Crystal	Symmetry	Case	Method	Remark	Result	experimental value
CaEu2(BO3)2	C2/m	-	r2SCAN meta-GGA	-	hole mass (along a) 7.3 m_e; hole mass (along b) 16 m_e	-
TlAsSe2	P21/c	-	r2SCAN-L	-	volume 29.4 Å³/atom	volume 27.29 Å³/atom (293 K, diffraction)
a-Ge<sub>10</sub>Sb<sub>21</sub>Se<sub>10</sub>Te<sub>59</sub>	-	-	r2SCAN+rVV10	a learned potential made the glass; its conductivities tend to be high	Cahill-Pohl minimum thermal conductivity at 300 K 0.24 W/(m K); Cahill-Pohl minimum thermal conductivity at high temperature 0.24 W/(m K); longitudinal speed of sound 2.23 km/s; transverse speed of sound 1.16 km/s	-
triclinic KSb<sub>2</sub>Se<sub>4</sub>(001) slab	P-1, triclinic	Sb-terminated, with Se beneath	r2SCAN+rVV10	-	outer atoms move out from slab middle (Sb) -0.29 Å	-
tetragonal Ba<sub>2</sub>N<sub>4</sub>TiZr	P4mm, tetragonal	+1.2% equibiaxial strain in (001)	MACE-MPA-0 (machine-learned potential)	without LO-TO splitting	highest zone-center phonon 733 cm-1	-
trigonal MgSeTe<sub>2</sub>Zn<sub>2</sub>	P3m1, trigonal	-	PET-OMat-S (machine-learned potential)	-	lowest optical phonon at the zone centre (negative if imaginary) 36.05 cm⁻¹	-
tetragonal Cd<sub>3</sub>Mg<sub>2</sub>Se<sub>5</sub>	I-4m2, tetragonal	Cd self-interstitial (Cd<sub>i</sub>)	HSE06 hybrid DFT	further charges may be stable	transition level above valence band (+2/+1) 2.12 eV; transition level below conduction band (+2/+1) 0.13 eV; transition level above valence band (+1/0) 2.22 eV; transition level below conduction band (+1/0) 0.03 eV	-
trigonal Ba<sub>3</sub>Cu<sub>2</sub>	P-3m1, trigonal	-	r2SCAN meta-GGA	-	electrons per atom (filled shells, Ba 5p) 6.0; band centre from the Fermi level (filled shells, Ba 5p) -14.44 eV; electrons per atom (filled shells, Cu 3d) 9.9; band centre from the Fermi level (filled shells, Cu 3d) -2.80 eV	-
natalyite (NaO<sub>6</sub>Si<sub>2</sub>V)	-	-	rVV10	-	elastic constant C33 260 GPa; elastic constant C44 59.7 GPa; elastic constant C66 91.1 GPa	-
tetragonal Al<sub>3</sub>Fe<sub>4</sub>Ge	P4/mmm, tetragonal	-	r2SCAN meta-GGA	-	resistivity times mean free path along worst axis 18.6 ×10⁻¹⁶ Ω m²	-
MnAl3N4	P3m1	-	r2SCAN meta-GGA	-	density 3.73 g/cm³; energy above competing phases 89 meV/atom; cohesive energy 5.43 eV/atom; states at Fermi level 0.19 per eV per atom	-
AlN	-	migration of the C<sub>N</sub>–V<sub>N</sub> pair, neutral charge state	r2SCAN meta-GGA	-	migration barrier (within the (0 0 1) plane) 4.95 eV; top of the highest hop in which the guest moves 4.47 eV; upper bound on the migration barrier (in all three dimensions) 5.10 eV	-
monoclinic O<sub>2</sub>Sr	C2/c, monoclinic	[010]–[001] shear strain: +2.25%	DFT (PBEsol)	doubtful: the differences between the cells may be largely numerical noise or rounding	electron effective mass 1.02 m_e	-
trigonal AgAlS<sub>2</sub>	P3m1, trigonal	-	r2SCAN meta-GGA	-	bulk modulus 84 GPa	-
orthorhombic S<sub>8</sub>TaV<sub>2</sub>W	Pmm2, orthorhombic	Al incorporated on the vanadium sublattice (Al<sub>V</sub>) (site 1 of 2), sublattice concentration 1/4	PBEsol+DMFT	-	largest lasting moment of a d shell in the paramagnet 1.083 μB; largest instantaneous moment of a d shell 1.972 μB	-
trigonal CGe<sub>3</sub>	P3m1, trigonal	-2.4% (10-10) biaxial strain, out-of-plane dimension fixed	TASK	-	theoretical band gap 0.00 eV	-
interface of Zn<sub>0.3125</sub>Cd<sub>0.6875</sub>Se<sub>0.875</sub>Te<sub>0.125</sub> with InP, pseudomorphic on InP(110)	-	-	HSE06+SOC	this method failed a lab check: barrier for electrons	electron barrier from the first layer into the second 0.104 eV	-
orthorhombic Ir<sub>3</sub>Nb<sub>2</sub>Ti	Cmmm, orthorhombic	-	r2SCAN meta-GGA	-	nearest neighbours (Ti–Ir) 2.66 Å; nearest neighbours (Nb–Ir) 2.70 Å	-
monoclinic Bi<sub>2</sub>Te<sub>3</sub>	C2/m, monoclinic	Sb incorporated on the Te sublattice (Sb<sub>Te</sub>), 4i, frac. coords. 0.43 0 0.14, growth conditions minimizing the defect's E<sub>form</sub>	r2SCAN+rVV10 with HSE06 band edges	-	formation energy with Fermi level in mid gap 0.71 eV	-
stannite Ag<sub>2</sub>S<sub>4</sub>SnZn	-	antisite Zn on the Ag sublattice (Zn<sub>Ag</sub>)	HSE06 hybrid DFT	further charges may be stable	transition level above valence band (+1/0) 1.32 eV; transition level below conduction band (+1/0) 0.02 eV	-
rhombohedral Ag<sub>3</sub>Cs<sub>2</sub>F<sub>12</sub>Na	R-3, rhombohedral	-	r2SCAN+SOC	-	valence spin splitting 0.00 meV; valence spin splitting coefficient α 0.00 eV Å; conduction spin splitting 0.00 meV; conduction spin splitting coefficient α 0.00 eV Å	-
Ag3Ni2PtO6	C2/m	-	r2SCAN+U	-	mean Bader charge (Ag) 0.55 e; mean Bader charge (Ni) 1.37 e; mean Bader charge (Pt) 1.65 e; mean Bader charge (O) -1.01 e	-
Sr8As3PBr4	R-3m	-	r2SCAN+rVV10	-	electron effective mass 0.45 m_e	-
orthorhombic BrInO	Pmmn, orthorhombic	using the TlOBr cell parameters	PET-OMAD-S+D3(BJ) (machine-learned potential)	-	bulk modulus 23 GPa	-